Simulation summary

r2SCAN run on YAuAl3 (space group I4mm) finished: reflectance at 450 nm = 57 %, reflectance at 550 nm = 58 %, reflectance at 633 nm = 59 %, reflectance at 650 nm = 59 %
r²SCAN + SOC run on NiGaS2 (space group P-4m2) finished: Ni orbital magnetic moment (spin quantization axis along b) = 0.086 μB, orbital magnetic moment of nickel with spins along c = 0.057 μB
SevenNet-l3i5+D3(BJ) (machine-learned potential) run on BiLa3Se3 (space group C2/m) (remark: without LO-TO splitting) finished: highest Γ-point phonon frequency = 178 1/cm
r2SCAN run on PdCo2FeN (space group P4/mmm) finished: elastic shear modulus = 97.9 GPa, Young modulus = 254 GPa, Poisson's ratio (μ) = 0.30, density ρ = 8.85 g/cm^3, bulk modulus −V(∂P/∂V) = 211 GPa, elastic anisotropy index Aᵁ = 0.19
r²SCAN with HSE06 band edges run on ordered Sr0.5Ca0.5F2 (space group R-3m), Li-on-Sr substitution (remark: further charges may be stable) finished: zero-phonon line energy E_ZPL for capture of an electron by the defect with charge 0 = 6.03 eV, dFC (electron capture, initial charge state 0) = 3.27 eV, mean phonon energy of the q → q − 1 electron-capture transition with q = 0 = 39 meV, lower bound to the Huang-Rhys S factor for electron capture at a centre in charge state 0 = 84.1, classical electron capture barrier ΔEb (initial charge 0) = 0.58 eV, emission maximum assuming radiative electron capture by a center of charge 0 = 2.76 eV
r²SCAN+rVV10 run on GaGe2As (space group I-42d) finished: r2SCAN Boltzmann-transport lattice thermal conductivity κl along the best-conducting direction at room temperature = 28.05 W m-1 K-1, κL enhancement of the isotopically pure crystal over natural abundance at room temperature in r2SCAN with van der Waals interactions = 4.88 %
rMS-RPBEl run on BiNbZr3, (001) thin film, about 11 Å thick (on the ordered crystal's own axes), with Sb for the outermost Bi finished: DOS near EF (about ±0.2 eV) = 1.272 states/eV per atom
r2SCAN run on AuAg2Sr3 (space group Cmmm) finished: reflectance dip wavelength = 660 nm, reflectivity at the bottom of the spectral dip = 39 %
r²SCAN+D3(BJ) run on Se (space group R-3m) finished: V/N = 25.7 Å³/atom; vs experimental value: Se (P21/c): volume 29.25 Å³/atom (150 K, diffraction)
r²SCAN+rVV10 run on SrCa3Se4 (space group Cmmm), at 600 K finished: 50% thermal conductivity accumulation frequency at 100 nm grain size = 80 1/cm, 90% thermal conductivity accumulation frequency at 100 nm grain size = 136 1/cm
LDA run on C15 Co2Zr, +0.8% uniaxial strain along [001] finished: V/N = 12.8 Å³/atom; vs experimental value: unstrained Co2Zr (Fd-3m): volume 13.89 Å³/atom (diffraction)
r²SCAN + SOC run on VPb2O2F5 (space group P-1) finished: valence-band spin-splitting energy = 0.00 meV, valence-band spin-splitting constant = 0.00 eV Å, conduction-band spin splitting = 0.00 meV, CB spin-splitting coefficient α = 0.00 eV Å
r2SCAN run on Ru3FeHf4 (space group Pmmm) finished: Hf 5d contribution to N(EF) in states per eV per Hf atom = 0.19, Fe 3d contribution to N(EF) in states per eV per Fe atom = 0.26, Ru 4d contribution to N(EF) in states per eV per Ru atom = 0.12
HSE06 run on RuMnP (space group P-62m) (remark: not the ground state) finished: V/N = 13.4 Å³/atom
r²SCAN with HSE06 band edges run on alpha-Mg3As2, native Mg interstitial, in the growth that favours it most (remark: further charges may be stable) finished: E_form (EF at midgap) = -0.37 eV
r2SCAN run on Mo2YbKO8 (space group Pbcn) finished: valence-band effective DOS at room temperature = 1.6e+20 cm^-3, energy separation to the next valence band of the same spin = 0.00 eV, separation of the valence-band edges of the two spin channels = 0.14 eV
HSE06 run on Si2N2O (space group Cmc21), H in an interstitial position complexed with a N-on-O antisite defect finished: metastable transition level ε(−1/−2) measured from the VBM = 4.29 eV, metastable transition level ε(−1/−2) measured down from the CBM = 2.32 eV
PET-OMat-S (machine-learned potential) run on Al2CuTi (space group R3m) finished: min. optical phonon freq. at Γ (imag. as negative) = 102.5 1/cm
r2SCAN run on ZnCa2AsP (space group Cmc21) finished: band center of the strongest IR absorption = 261 1/cm, IR intensity of the most intense mode = 430 km/mol, ΣI_IR = 2206 km/mol, maximum polar LO phonon wavenumber = 314 1/cm
PBE0 run on bixbyite In2O3 (space group Ia-3), Mg-on-In substitution complexed with an Al-on-In substitution finished: complex binding energy for Al_In× + Mg_In× ⇌ (Al_In-Mg_In)× (energy cost of separating the pair) = 0.15 eV, complex binding energy for Al_In× + Mg_In′ ⇌ (Al_In-Mg_In)′ (energy cost of separating the pair) = -0.05 eV
r2SCAN run on ZrCu2S3 (space group Cc) (remark: doubtful: it includes the strain energy of another functional's geometry) finished: enthalpy of formation = -0.95 eV atom⁻¹
r²SCAN+rVV10 run on P4/mmm FePt(101)/Fm-3m K2Pt(111) finished: shortest interfacial contact distance = 2.51 angstrom, interfacial dipole energy = 3.37 eV
r2SCAN run on Ag5ScSi (space group P4/mmm) finished: enthalpy of formation = 0.07 eV atom⁻¹
r2SCAN run on Pb2BiSbO8 (space group Cmmm) finished: computed band gap Eg = 0.44 eV
r²SCAN+SOC run on WRu2Zn (space group Fm-3m), (110) surface, 4.3 Å film finished: DOS near EF (about ±0.2 eV) = 0.825 states/eV per atom
HSE06 run on SnZn2Sc3 (space group P4/mmm) finished: computed band gap Eg = 0.00 eV
r²SCAN+rVV10 run on In2YRbCl6 (space group R3) finished: electron effective mass = 1.10 m0
r2SCAN run on PbFCl-type NdOCl finished: enthalpy of formation = -3.39 eV atom⁻¹; vs experimental value: formation enthalpy -1010 kJ/mol (powder, 298 K, oxide melt drop solution calorimetry)
r²SCAN shifted to the HSE06 gap run on MgCuNdSe3 (space group P21/m) (remark: 4f levels left out) finished: computed optical absorption onset relative to Eg = 0.53 eV, photon energy hν at the 10 per micron onset of direct absorption = 3.07 eV, direct absorption coefficient at 589 nm = 2.1 per μm, ideal solar cell efficiency for a 0.5 μm thick absorber with direct absorption only = 20.8 %
r²SCAN with HSE06 band edges run on ordered ZnSe0.75S0.25 (space group R3m), native Se interstitial finished: transition level ε(+1/0) measured from the VBM = 0.39 eV, transition level ε(+1/0) measured down from the CBM = 2.09 eV
r²SCAN+rVV10 run on Tl3Dy3PaS8 (space group R-3m) finished: ab-plane hole mass = 34 m0, hole mass parallel to the c-axis = 22 m0
r²SCAN+rVV10 run on Ta2FeIrGeSb (space group Pmn21) finished: elastic shear modulus = 93 GPa, Young modulus = 242 GPa